DFT results

We ran r²SCAN+rVV10 on RbTcN$_{2}$ (I$\bar{4}$2d) and found that its spin polarisation of a current along its best direction is 0.0 %, its largest altermagnetic splitting is 0.00 eV and its mean altermagnetic splitting is 0.000 eV. When Sr$_{3}$MnNb$_{2}$O$_{9}$ (P$\bar{3}$m1) is calculated with r²SCAN+U, the largest atomic moment is 4.14 μB, the magnetisation is 0.00 T and the lead of parallel spins over the best other order is -7 meV per magnetic atom. When half-Heusler ScPtSb (F-43m) is calculated with DFT (PBEsol), the Poisson's ratio (Hill average) is 0.297, the longitudinal speed of sound in a polycrystal is 4.627 km/s, the transverse speed of sound in a polycrystal is 2.487 km/s and the elastic Debye temperature is 299.9 K. We ran AM05 on zircon-type lutetium phosphate and found that its formation energy is -3.11 eV per atom. In the lab, it shows a formation enthalpy of -1956 kJ/mol (powder, 298.15 K, oxide-melt solution calorimetry). When the (101) surface of Ca4SiGe (P4/mmm) (4.1 Å film) is calculated with DFT (PBEsol), the mean distance to the nearest neighbour is 3.073 Å, the distance between the film's outermost nuclei is 2.050 Å and the shortest distance between two atoms is 3.069 Å. We ran hybrid DFT (HSE06) on ZnBe2N2 (R-3m) and found that its theoretical band gap is 1.72 eV. When CoGeF$_{8}$ (Imm2) is calculated with r²SCAN+U, the density is 4.10 g/cm³ and the energy above competing phases is 45 meV/atom. We ran DFT (r2SCAN) on tetragonal LaOF (P4/nmm) and found that its formation energy is -4.16 eV per atom. In experiments on LaOF (R-3m), the formation enthalpy is -1211 kJ/mol (powder, 298 K, oxide melt drop solution calorimetry). We ran DFT (PBE) on CsRbPtCl$_{6}$ (F$\bar{4}$3m) and found that its theoretical band gap is 1.97 eV. We ran PET-MAD, in a cluster expansion on structures that the potential relaxed and DFT didn't on Pt2GaAl2 (P-3m1) (pair: Al Ga) and found that its ordering energy by a learned potential's cluster expansion is -17 meV per atom. We ran r²SCAN+rVV10 on Na$_{3}$LaBr$_{6}$ (R3) and found that its density is 3.63 g/cm³, its energy above competing phases is 49 meV/atom and its cohesive energy is 3.60 eV/atom. We ran G0W0 with spin-orbit coupling on Ac$_{3}$ScO$_{6}$ (P2$_{1}$/c) and found that its theoretical band gap is 5.64 eV. When UPd2Si2 (I4/mmm) is calculated with DFT (r2SCAN), the magnetic moment is 0.00 μB per atom. When Ag (silver) (at 9 GPa) is calculated with PET-OMAD-S (machine-learned potential), the shear modulus (Hill average) is 51.89 GPa, the Young's modulus (Hill average) is 140.4 GPa, the elastic constant C11 is 201.4 GPa, the elastic constant C12 is 137.1 GPa, the elastic constant C44 is 71.47 GPa and the Poisson's ratio (Hill average) is 0.352. Experimentally, Ag (Fm-3m) has a shear modulus of 30.3 GPa (293 K, isotropic aggregate). Experimentally, Ag (Fm-3m) at ambient pressure has a Poisson's ratio of 0.38 (298 K). Experimentally, Ag (cubic, Fm-3m) at ambient pressure has a C12 of 93 GPa (single crystal, 298 K, adiabatic). Experimentally, Ag (fcc, Fm-3m) at ambient pressure has a Young's modulus of 83 GPa, a C11 of 120 GPa (single crystal, 298 K) and a C44 of 46.1 GPa (298 K). We ran isotropic Eliashberg theory in PBEsol on θ-CuGa$_{2}$ (P4/mmm) and found that its superconducting temperature by isotropic Eliashberg theory is 0.1 K. We ran r²SCAN+rVV10 on BiOI (bismuth oxyiodide) (I4/mmm) and found that its density is 7.17 g/cm³, its energy above competing phases is 22 meV/atom and its cohesive energy is 3.36 eV/atom. In the lab, BiOI (tetragonal, P4/nmm) shows a density of 7.92 g/cm³ (298 K). When Na2Ba4O (C222) is calculated with r²SCAN+rVV10, the volume is 49.7 Å³ per atom. When CsK4CuSb2 (R-3m) is calculated with hybrid DFT (HSE06), the theoretical band gap is 1.57 eV. When RbCu$_{2}$I$_{3}$ (Cmcm) is calculated with r²SCAN+rVV10, the density is 4.97 g/cm³, the energy above competing phases is 12 meV/atom and the cohesive energy is 2.93 eV/atom. When TlAlO$_{2}$ (Pna2$_{1}$) is calculated with DFT (r2SCAN), the formation energy is -2.34 eV per atom. When TaHfC$_{2}$ (P4/mmm) is calculated with DFT (LDA), the formation energy is -0.87 eV per atom. When YAlN$_{2}$ (P3m1) is calculated with DFT (PBEsol), the elastic constant C13 is 113.6 GPa, the elastic constant C33 is 205.6 GPa, the elastic constant C44 is 35.02 GPa, the Poisson's ratio (Hill average) is 0.360, the longitudinal speed of sound in a polycrystal is 6.789 km/s and the transverse speed of sound in a polycrystal is 3.179 km/s. We ran DFT (r2SCAN) on Nb2GaC MAX phase (P63/mmc) and found that its density is 7.69 g/cm³, its energy above competing phases is -18 meV/atom, its cohesive energy is 6.43 eV/atom and its states at Fermi level is 0.43 per eV per atom. In the lab, it shows a density of 7.73 g/cm³. When chalcopyrite GaAlN$_{2}$ is calculated with DFT (PBEsol), the transverse speed of sound in a polycrystal is 4.868 km/s and the elastic Debye temperature is 726.0 K.